Compound  Space group  System  lab value  Theory  Remark  Magnetic moment [μB per atom]
cubic TaRuP  F-43m, #216  -  -  r2SCAN meta-GGA  -  0.0
spinel FeCr2S4  Fd-3m  -  saturation moment per atom 0.2686 μB (normal spinel, single crystal, 4.2 K, SQUID magnetometry)  vdW-DF3-opt2  -  0.3
tetrahedrite Cu12Sb4S13  -  -  -  HSE06 hybrid DFT  -  0.1
triclinic Ba12CoRu3O28  P1, #1  -  -  r2SCAN meta-GGA  -  0.1
monoclinic Si5O9(C2O4)  C2, #5  -  -  r2SCAN+rVV10  -  0.0
monoclinic PtV3O9  C2/c, #15  -  -  r2SCAN meta-GGA  -  0.1
triclinic K6CuSi2O8  P-1, #2  -  -  r2SCAN+U  -  0.0
tetragonal CeNi2Sb2  P4/nmm, #129  -  -  r2SCAN meta-GGA  -  0.0
orthorhombic Ga  Immm, #71  -  -  r2SCAN meta-GGA  -  0.0
PbMn2Cl6  P-31m  (10-11) surface, 12.4 Å film  -  r2SCAN+rVV10  -  1.1
trigonal Fe3Al2Ge  P-3m1, #164  -  -  LDA (VWN)  -  0.1
Mg4NiMn3O8  C222  -  -  r2SCAN+U  the magnetic order is undecided  0.0
orthorhombic Ti4Pd5Al  Pmmm, #47  -  -  r2SCAN meta-GGA  -  0.0
monoclinic MgTa2O5  C2/m, #12  -  -  r2SCAN meta-GGA  the magnetic order is undecided  0.1
orthorhombic Ca3Bi2O  Pbam, #55  -  -  r2SCAN meta-GGA  -  0.0
Rh2NbIn  Fm-3m  -  -  r2SCAN meta-GGA  -  0.3
tetragonal Mn2Sc2S5  P-4m2, #115  -  -  r2SCAN+rVV10  -  0.0
sigma-Ni2P2O7  P21/c, #14  -  -  HSE06 hybrid DFT  not the ground state  0.4
cubic Ti3AuO  Pm-3m, #221  -  -  GGA-PBEsol  the magnetic order is undecided  0.2
La2CoNi2  C2/m  -  -  r2SCAN meta-GGA  -  0.0
pyrite-type MnTe2  Pa-3, #205  -  -  r2SCAN+D4  in its own antiferromagnetic order  0.0
tetragonal GdCuSb2  P4/nmm, #129  -  -  r2SCAN+rVV10  the magnetic order is undecided  0.0
orthorhombic ordered Na2CuSb0.5P0.5  Amm2, #38  -  -  r2SCAN meta-GGA  -  0.0
monoclinic Rb2Bi2Hf3S10  C2/m, #12  -  -  r2SCAN+rVV10  -  0.0
trigonal Zr2Mn2GaGeC2  P3m1, #156  (2,2) superlattice  -  MS1  -  0.3
trigonal PtC  P3, #143  -  -  r2SCAN+rVV10  the magnetic order is undecided  0.0
orthorhombic HoPtSi  Pnma, #62  -  -  r2SCAN meta-GGA  4f moments left out  0.0
cubic CrFe4Rh  F-43m, #216  +1.5% equibiaxial strain in (001)  -  r2SCAN meta-GGA  -  2.6
CaPd6Sb4  P-6m2  -  -  r2SCAN meta-GGA  -  0.0
Nb3Fe8Cu  R3m  -  -  r2SCAN meta-GGA  -  1.3
rhombohedral Rb4IO6  R-3c, #167  -  -  r2SCAN meta-GGA  -  0.1
rhombohedral Co3Ge2  R-3m, #166  -  -  GGA-PBEsol  -  0.2